Simulation summary

| Crystal | Symmetry | System | Method | Remark | Result | experimental value |
|---|---|---|---|---|---|---|
| CuGdKO₃ | #12 | - | r²SCAN | - | nearest-neighbour bond length d(Cu–O) 1.92 Å; nearest-neighbour bond length d(Gd–O) 2.30 Å; nearest-neighbour bond length d(K–O) 2.65 Å | - |
| CoPb2 | I4/mcm | - | SevenNet-0 (machine-learned potential) | - | minimum optical phonon frequency ω_min at the Γ point (imaginary modes negative) 46.59 cm-1 | - |
| Cc Cu2GeSe3(010) on Pnma MoO3(100) | - | - | r2SCAN+rVV10 with HSE06 band edges | - | band offset VBM(Cu₂GeSe₃) − VBM(MoO₃) 2.59 eV; band offset CBM(Cu₂GeSe₃) − CBM(MoO₃) -0.13 eV | - |
| Mn₂O₇W | #14 | - | r2SCAN+U+rVV10 | - | D_calc 6.68 g/cm3; energy relative to competing phases 39 meV atom⁻¹ | - |
| film of Hf₂P₂O₉ on 4H-SiC | - | - | r²SCAN | a learned potential made the glass | density of the dielectric 4.495 g/cm3; ε_∞ of the gate dielectric 2.609 | - |
| NiSe₂Zr₆ | #189 | - | r²SCAN | - | spectral extent of optical hyperbolicity 0.00 eV; mean ε2 over 800–2500 nm (interband only, no Drude term) 41 | - |
| LiYb2OsO6 | P21/c | - | r²SCAN | - | hole effective mass along b 2.4 m_0; effective mass of holes at 18° to the ab-plane normal 8.5 m_0; hole mass 18° off the a-axis 17 m_0 | - |
| Ni₄Si | #65 | - | LDA | - | density of states within about 0.4 eV of the Fermi energy 1.098 states/eV per atom | - |
| 2H-MoS₂ | #194 | pair made of F on the S site and a S monovacancy (F_S–V_S) | r²SCAN | at or just beyond a band edge in HSE06 | (2−/1−) level relative to the valence band maximum 1.23 eV | - |
| B₄BiGa₃O₁₂ | #155 | - | r²SCAN | - | E_hull 8 meV atom⁻¹; cohesive energy of the solid 5.74 eV per atom; D_calc 5.55 g/cm3; SOC-corrected formation energy -2.226 eV per atom | - |
| HfZrV2Sn2 | Cmcm | - | AM05 | - | calculated VBM–CBM gap 0.0 eV | - |
| Sr2SnI3 | P-3m1 | gap: HSE06, wavelength: 589, thickness: 500 | r2SCAN+rVV10 with independent particles and HSE06's gap, where absorption reaches 1 per μm | 0.65 eV above the gap | absorption onset (α = 1 μm⁻¹) 1.29 eV | - |
| Au₂LaPb₂ | #139 | - | MS0 | - | formation enthalpy -0.4 eV per atom | - |
| GeMnNiSiTi₂ | #31 | - | r2SCAN+rVV10 | - | volume per atom 14 Å3/atom | - |
| BaMo4O8(PO4)2 | I-42m | Y on Ba's site | r2SCAN with HSE06 band edges | further charges may be stable | (0/1+) level relative to the valence band maximum 1.64 eV; (0/1+) level's depth below the conduction band minimum 1.57 eV | - |
| PdSe | P42/mbc | - | r2SCAN + SOC | - | valence-band spin-splitting energy 0.00 meV; k-linear spin-splitting coefficient of the valence band 0.00 eV Å; SOC-induced conduction-band spin splitting 0.00 meV; spin-splitting parameter α of the conduction band 0.00 eV Å | - |
| Mg₂O₆TaV | #146 | temperature: 300, grain: 50 | Boltzmann equation in the hybrid HSE06 | without scattering by spins | direction-averaged lattice thermal conductivity κ_lat at 300 K from the HSE06 phonon BTE 4.05 W/m-K; κ_L along the lowest-κ direction at 300 K (HSE06, BTE) 3.80 W/m-K; max-to-min anisotropy ratio of the phonon thermal conductivity at 300 K from HSE06 BTE calculations 1.10; HSE06 mean lattice thermal conductivity κ_lat at 300 K including boundary scattering in 50 nm grains 2.5 W/m-K | - |
| Ta4NbRu3 | P4/mmm | - | r²SCAN | - | elastic constant C11 384 GPa; elastic constant C12 205 GPa; elastic constant C13 172 GPa; elastic constant C33 416 GPa; elastic constant C44 93.0 GPa; elastic constant C66 109 GPa | - |
| Ir₃Nb | #194 | - | r²SCAN | - | volume per atom 15 Å3/atom | Ir3Nb (Pm-3m): volume 14.75 Å³/atom (diffraction) |
| PdAg2Al6 | Immm | - | r²SCAN | - | Pd 4d partial density of states at the Fermi level per eV per Pd atom 0.12; Ag 4d partial density of states at the Fermi level per eV per Ag atom 0.044; Al 3p partial density of states at the Fermi level per eV per Al atom 0.36 | - |
| half-Heusler AsCdLi | - | at 300 K | r²SCAN | - | force from third-order IFCs as % of that from second-order IFCs at classical thermal displacements 25; percentage contribution of four-phonon processes to the scattering of heat-carrying phonons 21; coherences' conductivity κ_C as a percentage of total lattice thermal conductivity 1 | - |
| Ba2InO3Cl | P4/nmm | electrons | r2SCAN + SOC | - | maximum power factor per unit relaxation time (PF/τ) for Seebeck magnitudes ≥ 100 μV/K at 600 K 8.8 ×10¹⁰ W/(m K² s) | - |
| KLiO₄S | #159 | - | r²SCAN | - | band center of the strongest IR absorption 1115 cm-1; I_IR of the strongest band 1416 km/mol; sum of IR intensities 3395 km/mol; maximum polar LO phonon wavenumber 1202 cm-1 | - |
| SnS2O6 | P-3m1 | - | rev-vdW-DF2 | - | median optical transition energy 8.010 eV | - |